orthorhombic In2Au2AgMgY3 (Amm2, no. 38) by r2SCAN → first-neighbor distance r(Mg–Ag) 2.74 angstrom, first-neighbor distance r(Ag–In) 2.82 angstrom, first-neighbor distance r(Mg–Au) 2.88 angstrom, first-neighbor distance r(Y–Au) 3.03 angstrom
Ag2CO3 (P21/m) by LAK → atomic volume 13 A^3/atom; vs experimental value: volume 12.57 Å³/atom (diffraction)
scheelite lutetium orthoniobate by MACE-MPA-0 (machine-learned potential) → atomic volume 12 A^3/atom
α-Al2O3 (R-3c), Si on Al's site next to a vacancy of O by PBE0 (remark: Si_Al–v_O(-3) can rearrange into a lower defect; Si_Al–v_O can rearrange into a lower defect; some electrons of Si_Al(-3) may be the host's own) → E_bind for Si_{Al}³⁻ + V_{O}⁰ ⇌ (Si_{Al}–V_{O})³⁻ (energy released on pairing) 3.04 eV
Cs2WI6 (Fm-3m) by r2SCAN+U+rVV10 → net magnetic moment μ 0.0 μB/atom
Ga7N2P2As3 (R3m), +0.75% biaxial strain in the (0001) plane by PBEsol → atomic volume 19 A^3/atom
monoclinic Cu2K2GeS4 (P2/c, no. 13) by r2SCAN → frequency of the highest polar LO mode 397 cm^-1
rhombohedral NiFe (R-3m, no. 166) by r2SCAN → G-modulus 63 GPa, Young's modulus 170 GPa
rhombohedral MoW4Ta2 (R-3m, no. 166) by SCAN+rVV10 → electronic DOS in a window of about ±0.2 eV centered on the Fermi energy 0.384 states/eV per atom
rhombohedral K2Pb(SO4)2 (lead potassium sulfate) (R-3m, no. 166), Ba substituting for K (Ba_{K}) by r2SCAN with HSE06 band edges (remark: further charges may be stable) → ZPL for capture of a valence-band hole (initial charge state 0) 4.99 eV, dFC (hole capture, initial charge state 0) 1.40 eV, mean phonon energy of the q → q + 1 hole-capture transition with q = 0 52 meV, Huang–Rhys factor (lower bound) for hole capture in the 0 charge state 27.0, classical nonradiative hole-trapping barrier (defect charge 0 before capture) 2.31 eV, peak photon energy emitted if hole capture by the 0 charge state is radiative 3.59 eV
rhombohedral ordered In1.5Al0.5O3 (R-3, no. 148) by r2SCAN → atomic volume 12 A^3/atom
rock-salt YP (Fm-3m) by r2SCAN → phonon energy at 50% accumulation of the 77 K electrical resistivity 30 meV
hexagonal GaNi2 (P63/mmc, no. 194) by r2SCAN → small-sphere absorption in water over the 400–700 nm range 25 μm²/μm³, small-sphere absorption in water over the 700–1350 nm range 4.9 μm²/μm³
BP (P63/mmc), +0.75% biaxial strain in the (0001) plane by r2SCAN+rVV10 → hole eff. mass (directional harmonic avg.) 0.366 m₀, energy difference ΔE with respect to the unstrained lattice 2.880 meV/atom, avg. in-plane stress (+ = tension) 3.556 GPa
monoclinic TaScS4 (P2/m, no. 10) by r2SCAN+rVV10 → electron effective mass along b 0.15 m₀, effective electron mass at 11° to the [10−1] direction 1.4 m₀, effective electron mass at 7° to the [101] direction 5.9 m₀
tetragonal Rh6NiCr (P4/mmm, no. 123) by r2SCAN → electron occupation of the 3d subshell per chromium atom 4.9, band center ε_3d − EF of occupied Cr states -2.39 eV, electron occupation of the 3d subshell per nickel atom 8.7, band center ε_3d − EF of occupied Ni states -2.18 eV, electron occupation of the 4d subshell per rhodium atom 8.2, band center ε_4d − EF of occupied Rh states -3.09 eV
tetragonal GaRhCa (P4/nmm, no. 129) by HSE06 → calculated electronic band gap 0.0 eV
orthorhombic AuCuSb2 (Amm2, no. 38) by r2SCAN → interband ε2 at 0.5 eV 80, interband ε2 at 0.75 eV 46, interband ε2 at 1 eV 25, interband ε2 at 1.25 eV 16, interband ε2 at 1.5 eV 13, interband ε2 at 2 eV 16
tetragonal Bi4Mg6Ba (I4/mmm, no. 139) by r2SCAN+rVV10 → interband ε2 at 3 eV 16, interband ε2 at 5 eV 6.5
Cs2Mg(SO4)2·6H2O (P21/c) by r2SCAN → G-modulus 9.3 GPa, Young's modulus 25.0 GPa, Poisson ratio (ν) 0.34, density ρ 2.70 g/cm3, bulk modulus 26.1 GPa, universal anisotropy factor AU 0.91; vs experimental value: density 2.67 g/cm³ (monoclinic Tutton's salt, single crystal)
MgZrIrGa (F-43m) by r2SCAN → density ρ 9.558 g/cm3, mean nearest-neighbor separation 2.772 angstrom, a-axis length 6.401 angstrom, Ga-site bond length averaged over the 8 nearest neighbours 2.772 angstrom
tetragonal HfLuH4 (P4/mmm, no. 123) by r2SCAN → Drude plasma frequency 3.92 eV, r.m.s. Fermi speed 6.78 ×10⁵ m/s, figure of merit ρ0λ 22.4 ×10⁻¹⁶ Ω m², minimum unscreened plasma frequency 2.33 eV, highest plasma frequency ωp in any direction 4.51 eV, ρλ along the most favorable axis 17.5 ×10⁻¹⁶ Ω m²
monoclinic RuMo (C2, no. 5) by r2SCAN → heat of formation 0.1 eV atom⁻¹
film of AuSn4(110) on hexagonal CdSe(10-10) by r2SCAN+rVV10 → shortest interfacial contact distance 2.71 angstrom, interface dipole potential step ΔV -0.59 eV
orthorhombic YHSe2 (Pmn21, no. 31) by vdW-DF3-opt1 → atomic volume 23 A^3/atom
La2CrIr3P4 (P-4m2) by MACE-MPA-0 (machine-learned potential) → atomic volume 17 A^3/atom
Sc7NBr12 (R-3) by r2SCAN+rVV10 → compression modulus 32 GPa
orthorhombic La4AsP2S (Imma, no. 74) by r2SCAN+rVV10 → compression modulus 79 GPa
Sc3AlN4 (Pm-3m), +3% biaxial strain in the (001) plane by r2SCAN → calculated minimum direct energy gap 0.731 eV
orthorhombic BaZnO2 (barium zinc oxide) (Cmcm, no. 63), (010)-oriented surface, top layer O, then Ba, from the bulk band edges by r2SCAN → valence band maximum below the vacuum level 4.9 eV
Ba2Pd3InSn4 (P-4m2) by r2SCAN → average Bader charge of Ba 1.26 e, average Bader charge of Pd -0.84 e, average Bader charge of In 0.05 e, average Bader charge of Sn -0.01 e
Np(PO4)Cl (C2/m) by HSE06 → calculated smallest direct band-gap energy Eg,dir 3.43 eV